DFT results

compound	space group	case	theory	remark	ω_max(Γ) [cm^-1]	lab value
LiCaAs	P4/nmm	-	DFT (PBEsol)	without LO-TO splitting	363	-
SnGeSeTe	P2_1/m	+1% uniaxial strain along [010]	DFT (LDA)	without LO-TO splitting	200	-
NaLiS	F-43m	-	DFT (PBEsol)	without LO-TO splitting	265	-
MgGeAs2O8	C2/m	on the lattice of MgGeP2O8	DFT (PBEsol)	without LO-TO splitting	952	-
CaS2	Pa-3	-	vdW-DF-C09	without LO-TO splitting	466	-
Na4FeO3	Cc	-	r2SCAN+U	without LO-TO splitting	585	-
TiNiCuSi2	I-4m2	-	SevenNet-0 (machine-learned potential)	without LO-TO splitting	549	-
CdGaBiSe	R3m	-	PET-OMat-S (machine-learned potential)	without LO-TO splitting	204	-
monoclinic germanium monophosphide	-	-	r2SCAN+rVV10	without LO-TO splitting	378	highest zone-centre phonon = 375 cm⁻¹ (single crystal, polarised Raman)
ScBi3Se4Te2	Cm	-	PET-OMat-S+D3(BJ) (machine-learned potential)	without LO-TO splitting	222	-
thallium pyrovanadate	P-3m1	-	DFT (r2SCAN)	without LO-TO splitting	896	-
Cd3S2Se	Immm	at 1.5 GPa	CHGNet 0.3.0 (machine-learned potential)	without LO-TO splitting	189	-
TaVIr6Al4	I4/mmm	-	SevenNet-0 (machine-learned potential)	without LO-TO splitting	383	-
LiScGeO4	Pnma	-	DFT (r2SCAN)	without LO-TO splitting	853	-
Cs2UO4	I4/mmm	+0.75% biaxial strain in the (001) plane	DFT (r2SCAN)	without LO-TO splitting	675	-
V3Ru	Immm	-	hybrid DFT (HSE06)	without LO-TO splitting	339	-